Ca2LaCuSe4 in Cmmm / HSE12s / calculated band gap Eg: 2.24 eV
CaCu2Si in Cmcm / HSE / calculated band gap Eg: 0.00 eV
InAl6BN8 in P3m1 / HSE / calculated band gap Eg: 2.58 eV
In2Ga2Se3Te in Cm, (100) in-plane biaxial strain of +2% / HSE06+D3(BJ) / calculated band gap Eg: 0.77 eV
MnAu3Ga in P2_1/m, spin polarization neglected / r²SCAN / calculated band gap Eg: 0.00 eV
BaGa2GeO6 in R-3, R-3 ordered phase, 33% dissimilar pairs / TM / calculated band gap Eg: 1.17 eV
Hf3Fe2Cu(110) surface in P4/mmm, t_film = 10.9 Å / HSE / calculated band gap Eg: 0.00 eV
Sr6MnSc(BO3)6 in P-1 / r2SCAN+U / calculated band gap Eg: 1.44 eV
Al5Sb3Te3 in P222_1 / r2SCAN+rVV10 / calculated band gap Eg: 1.27 eV
CaSbO3 in P21/c / HSE / calculated band gap Eg: 2.50 eV
MgGeSb2O8 in C2/m / DD-RSH-CAM / calculated band gap Eg: 4.16 eV
LaSe3 in Cmcm / HSE / calculated band gap Eg: 0.00 eV
Zr2Ti2GaC3 in P6_3/mmc / r²SCAN / calculated band gap Eg: 0.00 eV
NiPdTe3 in Cmc2_1 / HSE / calculated band gap Eg: 0.00 eV
Cs2GeI2Cl4 in I4/mmm / HSE / calculated band gap Eg: 1.62 eV
Cd3ZnCl8 in R-3m / HSE / calculated band gap Eg: 5.05 eV
Ce2AmO6 in P-3m1 / r²SCAN / calculated band gap Eg: 0.00 eV
SnP4 in P2_1/c / r²SCAN / calculated band gap Eg: 0.00 eV
Ti4AsN2S in P-6m2 / HSE / calculated band gap Eg: 0.00 eV
ZnCrF5 in C2/c / HSE / calculated band gap Eg: 4.75 eV
Bi2ScO4F in C2/m / HSE / calculated band gap Eg: 3.58 eV
hafnium diselenide (HfSe2) in P-3m1 / DD-r2SCANH with spin-orbit coupling / calculated band gap Eg: 0.77 eV [experiment: band gap 1.1 eV]
In5Ga3Se7S in P3m1, (0001) in-plane biaxial strain of +2.4% / HSE06+D3 / calculated band gap Eg: 0.89 eV
CaNiAgSi2 in F222 / HISS / calculated band gap Eg: 0.00 eV